DFT results

We ran DFT (r2SCAN) on Eu1 Tl2 Y1 (space group P4/mmm) and found that its DOS(E_F) (with SOC) is 0.71 per eV per atom.
When Al1 Pt2 (space group Pnma) is calculated with DFT (r2SCAN), the average phonon frequency of the Pt atoms is 109 1/cm and the average phonon frequency of the Al atoms is 279 1/cm.
We ran DFT (r2SCAN) on Ga1 N1 Sr1 (space group P4/nmm) and found that its wavelength of the reflectance dip is 460 nm and its reflectivity at the dip is 19 %.
We ran hybrid DFT (HSE06) on Np2 O9 Rb3 Sc1 (space group P-3m1) and found that its computed smallest direct band-gap energy E_g,dir is 3.45 eV.
When La1 O8 P2 Ti1 (space group C2) is calculated with r²SCAN+U, the ΔE_hull is 25 meV atom⁻¹ and the ρ is 4.04 g/cm3.
When Au1 Hf1 Pt1 (space group I4mm) is calculated with DFT (r2SCAN), the bulk modulus B_0 is 191 GPa.
When Ge on S's site in 2H-WS2 (space group P63/mmc) is calculated with hybrid DFT (HSE06), the zero-phonon line energy E_ZPL for capture of a hole by the defect with charge -2 is 1.14 eV, the d_FC (hole capture, initial charge state -2) is 0.14 eV, the average phonon energy ⟨ħω⟩ for hole trapping at a defect of charge -2 is 23 meV, the S (Huang–Rhys, lower bound) for h⁺ capture at q = -2 is 6.2, the crossing-point barrier for nonradiative multiphonon hole capture by the center in charge state -2 is 1.76 eV and the vertical emission energy for radiative hole capture by the -2 state is 1.00 eV.
When a La5Si3/Si(111) Schottky contact, with Mg segregated at the interface is calculated with r²SCAN with HSE06 band edges (remark: this method failed its lab check), the Schottky barrier height for electrons is 0.41 eV and the Schottky barrier height for holes is 0.71 eV.
When As3 Ca3 Nb1 O1 (space group Pnma) is calculated with DFT (r2SCAN), the E_g (r2SCAN, no SOC) is 1.48 eV.
When an O vacancy defect (Vac_O) in ilmenite-type ZnGeO3 (space group R-3) is calculated with r²SCAN with HSE06 band edges (remark: further charges may be stable), the (0/+2) level relative to the valence band maximum is 3.07 eV and the (0/+2) level's depth below the conduction band minimum is 1.35 eV.
We ran DFT (r2SCAN) on the (11-1) surface of Ti5Te8 (space group C2/m) and found that its γ_surf is 0.3 J m-2.
We ran r²SCAN+U on F5 Na2 Ni1 (space group C2/c) and found that its average phonon frequency of the Na atoms is 201 1/cm, its average phonon frequency of the Ni atoms is 324 1/cm and its average phonon frequency of the F atoms is 300 1/cm.
When GaBO3(10-14) with a Be(10-10) overlayer is calculated with r²SCAN+rVV10, the minimum distance across the interface d_min is 1.64 Å and the interface dipole Δ is 0.19 eV.
We ran hybrid DFT (HSE06) on Mn1 Na2 S4 Sn1 (space group I-4) (keeping the Na2MnSnSe4 lattice) and found that its net spin moment is 0.0 μB/atom.
We ran hybrid DFT (HSE06) on Os1 Pt3 Si4 Y2 (space group P-4m2) (biaxially strained by +2.4% in the (001) plane) and found that its cell volume per atom is 17 Å³/atom.
When wurtzite-derived Zn2PN3 is calculated with DFT (r2SCAN), the ω_LO,max is 1095 1/cm.
We ran r²SCAN shifted to the HSE06 gap on Ag2 Cs1 F6 (space group R-3) and found that its computed absorption onset relative to the band gap is 0.01 eV, its E_onset (direct absorption, α = 10/μm) is 1.29 eV and its limiting efficiency of a 0.5-micrometre-thick solar cell based on the direct absorption spectrum is 26.7 %.
When Cd1 Mg2 O4 Pb1 (space group Pmm2) is calculated with rev-vdW-DF2, the formation energy is -1.7 eV per atom.
We ran DFT (r2SCAN) on a neutral Al vacancy defect (Vac_Al) in Al3 Au1 La3 Si2 (space group P31m) (periodic cell with 27 atoms) and found that its average nearest-neighbor outward relaxation at the defect site is 0.148 Å and its maximum host-atom displacement is 0.284 Å.
As measured, C2H6Cd (P21/c) at ambient pressure has a volume of 11.16 Å³/atom (150 K, diffraction). When C2H6Cd (space group P21/c) (P = 0.5 GPa) is calculated with PET-OMat-S+D3(BJ) (machine-learned potential), the cell volume per atom is 10 Å³/atom.
We ran DFT (r2SCAN) on Fe1 Mo1 Ni6 (space group P4/mmm) and found that its Mo 4d projected DOS at the Fermi level (states/eV per Mo atom) is 1.54, its Fe 3d projected DOS at the Fermi level (states/eV per Fe atom) is 0.39 and its Ni 3d projected DOS at the Fermi level (states/eV per Ni atom) is 0.54.
When hexagonal perovskite Ba5Ta4O15 is calculated with DFT (PBEsol), the computed smallest direct band-gap energy E_g,dir is 3.11 eV.
When Co1 Fe5 Ge1 Mn1 (space group P2/m) (biaxially strained by +1% in the (100) plane) is calculated with HISS, the net spin moment is 2.5 μB/atom.
We ran DFT (r2SCAN) on Ca4 Ge3 Ni4 (space group Cmcm) and found that its unscreened plasma frequency is 3.41 eV, its rms band velocity at the Fermi level is 4.62 ×10⁵ m/s, its bulk resistivity × electron mean free path is 21.7 ×10⁻¹⁶ Ω m², its smallest intraband plasma frequency is 0.90 eV, its largest principal value of ω_p is 4.98 eV and its product of bulk resistivity and mean free path (ρ_0λ) along the optimal axis is 11.2 ×10⁻¹⁶ Ω m².
When Co1 Fe3 Mn2 (space group P4/mmm) (P = 2.5 GPa) is calculated with DFT (PBEsol) (remark: doubtful), the electron spin polarization in an energy window around E_F is -13.52 % and the largest local magnetic moment (spin contribution) is 1.544 μ_B.
When Al4 As5 B1 (space group R3m) is calculated with LAK, the m_h* (harmonic average over directions) is 0.253 m_e.
We ran DFT (r2SCAN) on Al5 Mn1 Ni2 (space group I4/mmm) (remark: metallic, and in good metals electrons carry most of the heat) and found that its B/G ratio is 1.63, its P-wave velocity V_P is 6.94 km/s, its shear wave velocity is 4.03 km/s, its average sound speed v_avg is 4.48 km/s, its Debye temperature T_D is 564 K and its κ_ph,min is 1.5 W/(m K).
When In1 Ni4 Zr1 (space group F-43m) is calculated with DFT (r2SCAN), the elastic modulus c11 is 254 GPa, the elastic modulus c12 is 143 GPa and the elastic modulus c44 is 89.9 GPa.
We ran DFT (r2SCAN) on the Au3 Ge4 In1 Sr2(001) surface (space group P-4m2) (Sr-terminated, with Au beneath and, on the other side, Ge-terminated, with AuIn beneath) and found that its surface energy γ̄ (mean of top and bottom surfaces) is 1.10 J m-2 and its azimuthally averaged mean surface stress (tensile > 0) is 0.2 N/m.
We ran DD-RSH-CAM on a Zr dopant on a La site (Zr_La) in Ga3 La1 O7 Sr1 (space group Cmm2) and found that its (−1/+1) level relative to the valence band maximum is 5.84 eV and its (−1/+1) level's depth below the conduction band minimum is 0.93 eV.
We ran DFT (r2SCAN) on O6 Pb3 Ti1 (space group Cmc21) and found that its ΔE_hull is 105 meV atom⁻¹, its cohesion energy is 4.74 eV per atom, its ρ is 8.21 g/cm3 and its ΔE_f with SOC is -1.631 eV per atom.
When GdOs2CP (space group Cmcm) is calculated with DFT (r2SCAN), the formation energy is -0.6 eV per atom.